PBEsol+DMFT gives MgTiZnPt (F-43m) a Sommerfeld constant of 6.968 mJ/(mol K²).
r2SCAN predicts that Sm<sub>2</sub>Ta<sub>2</sub>O<sub>7</sub>Cl<sub>2</sub> (C2/m) has a phonon entropy S<sub>ph</sub>(50 K) of 21 J/(mol K), a phonon entropy S<sub>ph</sub>(100 K) of 77 J/(mol K), a phonon entropy S<sub>ph</sub>(200 K) of 196 J/(mol K), a phonon entropy S<sub>ph</sub>(298 K) of 292 J/(mol K), a phonon entropy S<sub>ph</sub>(600 K) of 493 J/(mol K) and a phonon entropy S<sub>ph</sub>(1000 K) of 651 J/(mol K).
r2SCAN gives Y6Cu2Zn (Immm) an E<sub>hull</sub> of 26 meV atom⁻¹, a cohesive energy of 3.95 eV atom⁻¹, a total density of states (TDOS) at E<sub>F</sub> of 0.82 per eV per atom, a bare Sommerfeld coefficient of 17.46 mJ/(mol K²) and a calculated density of 5.21 g/cm³.
r2SCAN predicts that Y<sub>4</sub>ZnSn<sub>3</sub> (Pmm2) has an E<sub>hull</sub> of 63 meV atom⁻¹, a cohesive energy of 4.22 eV atom⁻¹, a total density of states (TDOS) at E<sub>F</sub> of 0.62 per eV per atom, a bare Sommerfeld coefficient of 11.68 mJ/(mol K²), a calculated density of 6.02 g/cm³ and a formation energy with SOC of -0.750 eV atom⁻¹.
In the lab, Ca2SiO4 (P21/c) shows a linear thermal expansion coefficient of 14.1 10⁻⁶/K (295 to 923 K, high-temperature powder X-ray diffraction at ambient pressure). In the lab, Ca2SiO4 (larnite, P21/c) shows a standard entropy of 127.6 J/(mol K) (298 K). In the lab, Ca2SiO4 (γ, Pnma) shows a heat capacity of 126.8 J/(mol K) (298.15 K). PBEsol gives K2NiF4-type Ca<sub>2</sub>SiO<sub>4</sub> (I4/mmm) a minimum optical phonon frequency ω<sub>min</sub> at the Γ point (imaginary modes negative) of 193.2 1/cm, a linear CTE α<sub>avg</sub> (300 K) of 9.939 ppm/K, an average Grüneisen parameter at 300 K of 1.709, a molar heat capacity at constant pressure and 300 K of 130.83 J/(mol K) and a third-law entropy at 298.15 K of 115.08 J/(mol K).
r2SCAN+U gives Fe<sub>12</sub>O<sub>13</sub> (P1) a constant-volume heat capacity (Cv, 50 K) of 62 J/(mol K), a constant-volume heat capacity (Cv, 100 K) of 215 J/(mol K), a constant-volume heat capacity (Cv, 200 K) of 425 J/(mol K), a constant-volume heat capacity (Cv, 298 K) of 515 J/(mol K), a constant-volume heat capacity (Cv, 600 K) of 592 J/(mol K) and a constant-volume heat capacity (Cv, 1000 K) of 612 J/(mol K).
In experiments on Eu5In2Sb6 (Pbam), the density is 6.77 g/cm³ (theoretical density from unit cell). r2SCAN+rVV10 predicts that Eu<sub>5</sub>In<sub>2</sub>Sb<sub>6</sub> (Pbam) has an E<sub>hull</sub> of 0.0 meV atom⁻¹, a cohesive energy of 3.62 eV atom⁻¹, a total density of states (TDOS) at E<sub>F</sub> of 0.24 per eV per atom, a bare Sommerfeld coefficient of 7.3 mJ/(mol K²), a calculated density of 6.97 g/cm³ and a formation energy with SOC of -1.005 eV atom⁻¹.
r2SCAN+U+rVV10 gives RbVCl<sub>3</sub> (P6<sub>3</sub>/mmc) a phonon entropy S<sub>ph</sub>(50 K) of 30.0 J/(mol K), a phonon entropy S<sub>ph</sub>(100 K) of 74.0 J/(mol K), a phonon entropy S<sub>ph</sub>(200 K) of 141.5 J/(mol K), a phonon entropy S<sub>ph</sub>(298 K) of 187.0 J/(mol K), a phonon entropy S<sub>ph</sub>(600 K) of 271.0 J/(mol K) and a phonon entropy S<sub>ph</sub>(1000 K) of 334.0 J/(mol K).